DFT results

Formula, Space group, Case, Theory, Remark, Result, expt.
CoNiP, P4/nmm, "(100) plane strained biaxially by +3%, remaining dimensions unchanged", DFT-HSE06, "doubtful: the average over energy may be far from the value at the Fermi level itself, and can even change the other way", density of states N(E) averaged over approximately EF ± 0.2 eV 0.084 states/eV per atom, -
MoAlO4, Cmmm, -, HSEsol, -, density of states N(E) averaged over approximately EF ± 0.2 eV 0.062 states/eV per atom, -
Nb2Fe3Zn, R-3m, -, DFT-r2SCAN, -, shortest Fe–Fe bond length 2.43 Å; NN Fe–Zn separation 2.47 Å; NN Nb–Zn separation 2.85 Å, -
Ba4MnSn3O12, Im-3m, -, r2SCAN+U, -, principal component of the electric field gradient at the barium site -3.89 ×10²¹ V/m²; asymmetry parameter of the electric field gradient at Ba 0.00; unsigned quadrupole coupling constant (QCC) of Ba 22.2 MHz; Ba NQR frequency ν_NQR (highest line) 11.1 MHz; principal component of the electric field gradient at the manganese site 0.00 ×10²¹ V/m²; principal component of the electric field gradient at the tin site 4.89 ×10²¹ V/m², -
V5Cr, P4/mmm, -, DFT-r2SCAN, -, volume 12.9 Å3/atom, -
AlSiCN, P3m1, electrons, HSE06 + spin-orbit coupling, -, thermopower S with 1e+18 carriers/cm³ at 600 K -643 uV/K; thermopower S with 1e+19 carriers/cm³ at 600 K -446 uV/K; thermopower S with 1e+20 carriers/cm³ at 600 K -259 uV/K; thermopower S with 1e+21 carriers/cm³ at 600 K -102 uV/K, -
Sr3AuIn, C2/m, -, DFT-r2SCAN, -, shear modulus μ 11.7 GPa; elastic modulus (E) 30.5 GPa; Poisson's ratio 0.30; calculated density 5.19 g/cm3; B 25.6 GPa; universal anisotropy index (5G_V/GR + KV/KR − 6) 1.0, -
Cu3V4Se8, Cm, -, DFT-r2SCAN, -, NN Cu–Se separation 2.32 Å; NN V–Se separation 2.45 Å, -
YCuAs2, P4/nmm, -, optB86b-vdW, -, volume 18.5 Å3/atom, "volume 18.67 Å³/atom (293 K, diffraction)"
In2GeI8, C2/m, -, r2SCAN+rVV10, -, E_above_hull 30 meV atom⁻¹; cohesive energy Ec 2.41 eV/atom; calculated density 4.79 g/cm3; formation energy with SOC -0.490 eV/atom, -
interface between In(101) and YPO4(100) (zircon type), -, -, r2SCAN+rVV10, this method failed a lab check: a work of adhesion's change between two substrates, "work of separation W_sep 0.470 J/m2; min(W_sep, 2γ_metal) 0.474 J/m2; wetting angle θ 94.8 degrees", -
SrPb3S4, Cmmm, -, PET-OMat-S (machine-learned potential), -, "shear modulus (VRH average) 27.54 GPa; Hill Young's modulus EH 69.78 GPa; VRH Poisson's ratio 0.267; speed of sound (longitudinal, polycrystalline) 3.691 km/s; aggregate shear-wave velocity VS 2.082 km/s; Debye temperature (elastic) 228.8 K", -
C15H14BrNO4, P1, -, r2SCAN+rVV10, -, principal component of the electric field gradient at the nitrogen site -9.86 ×10²¹ V/m²; asymmetry parameter of the electric field gradient at N 0.05; unsigned quadrupole coupling constant (QCC) of N 4.87 MHz; N NQR frequency ν_NQR (highest line) 3.72 MHz; principal component of the electric field gradient at the bromine site 72.3 ×10²¹ V/m²; asymmetry parameter of the electric field gradient at Br 0.04, -
TaNb3V8, P3m1, -, DFT-r2SCAN, -, "ε″ (interband, 0.5 eV) 69; ε″ (interband, 0.75 eV) 54; ε″ (interband, 1 eV) 52; ε″ (interband, 1.25 eV) 44; ε″ (interband, 1.5 eV) 44; ε″ (interband, 2 eV) 39", -
SrBiO2Cl, Cmcm, at 600 kelvin, DFT-r2SCAN, -, lattice thermal conductivity 1.6 W/(m·K); monoisotopic lattice thermal conductivity 1.6 W/(m·K); polycrystalline lattice thermal conductivity (100 nm grain size) 1.4 W/(m·K); phononic thermal diffusivity 0.78 mm²/s; CV 1.99 MJ/(m³ K); heat-capacity-weighted anharmonic linewidth-to-frequency ratio in percent 7.6, -
SrP3, C2/m, electron transport, r2SCAN + spin-orbit coupling, "The undoped crystal's own electrons and holes change the coefficient by 10 μV/K or more up to 10¹⁹ per cm³ at 300 K, up to 10¹⁹ at 600 K and up to 10²⁰ at 900 K, and the second set's often at heavier doping and lower temperature too. Those values, of which some even have their sign reversed, hang on the gap, and on giving electrons and holes the same relaxation time. r2SCAN can close a real gap. HSE06 gives these bands a gap of 0.31 eV", (S²σ/τ)_max at T = 300 K 5.8 ×10¹⁰ W/(m K² s); (S²σ/τ)_max at T = 600 K 22 ×10¹⁰ W/(m K² s); (S²σ/τ)_max at T = 900 K 43 ×10¹⁰ W/(m K² s), -
amorphous hafnium aluminum zirconium oxynitride (Hf0.8Al0.15Zr0.05O1.238N0.458), -, -, r2SCAN+rVV10, a learned potential made the glass; this method failed its lab check; its conductivities tend to be low, thermal conductivity at 300 K from Allen-Feldman theory 0.817 W/(m·K); coefficient of thermal diffusivity at 300 K 0.327 mm²/s, -
Sr3AlAs3, Cmce, "Co on Al's site, in the growth that favours it most", r2SCAN+rVV10 with HSE06 band edges, -, "E_f(q = -3, EF = E_VBM) 5.52 eV", -
Mn2Pd6Sb, C2/m, -, DFT-r2SCAN, "metallic, and in good metals electrons carry most of the heat", Pugh ratio (K/G) 3.48; longitudinal wave velocity 4.42 km/s; sound velocity vT (shear mode) 2.02 km/s; mean sound speed 2.27 km/s; Debye temperature θD 271 K; minimum phonon thermal conductivity 0.75 W/(m·K), -
(010)-oriented Bi5Nb3O15 surface, Pnc2, O termination above a half layer of O and O, r2SCAN+rVV10, -, specific surface energy 1.15 J/m2, -
hexagonal InGaO3, P6_3/mmc, vacancy on the gallium sublattice, DFT-HSE06, further charges may be stable, ε(+1/+3) − Ev 0.77 eV; Ec − ε(+1/+3) 2.51 eV; ε(0/+1) − Ev 1.75 eV; donor ionization energy (0/+1) 1.52 eV; ε(−2/0) − Ev 1.89 eV; Ec − ε(−2/0) 1.38 eV, -
Pt9Ga3B4, P-62c, "neutral vacancy on the boron sublattice, under boron-rich conditions, on the 2c site at fractional coordinates 1/3, 2/3, 0.25", DFT-r2SCAN, -, formation energy before relaxation 0.83 eV; total magnetic moment change ΔM 0.0 μ_B, -
CaCuMg14O16, Pmmm, -, DFT-r2SCAN, -, hole eff. mass (a direction) 1.5 m_e; hole mass parallel to the c-axis 7.9 m_e; hole mass along the b-axis 21 m_e, -
Be5Te3Se2, I-4m2, positive charge carriers (holes), r2SCAN + spin-orbit coupling, -, thermopower S with 1e+18 carriers/cm³ at 900 K 602 uV/K; thermopower S with 1e+19 carriers/cm³ at 900 K 407 uV/K; thermopower S with 1e+20 carriers/cm³ at 900 K 230 uV/K; thermopower S with 1e+21 carriers/cm³ at 900 K 93 uV/K, -